At the r²SCAN level, tetragonal InGa5 intermetallic (I-4m2) shows a formation energy per atom of 0.11 eV/atom. At the r2SCAN+U level, triclinic lithium chromium oxide (Li5Cr3O8) (P1) shows a ρ of 3.94 g/cm^3. According to r²SCAN, rhombohedral RbSbTe2 (R-3m) has a ρ of 5.09 g/cm^3, a decomposition energy ΔE_d (compound minus competing phases) of 13 meV/atom and a cohesive energy E_c of 2.57 eV/atom. According to DFT-LDA, L21 NbRu2Al (P = 9 GPa) has a volume of 13.6 A^3/atom. Experimentally, NbRu2Al (Fm-3m) at ambient pressure has a volume of 14.43 Å³/atom (diffraction).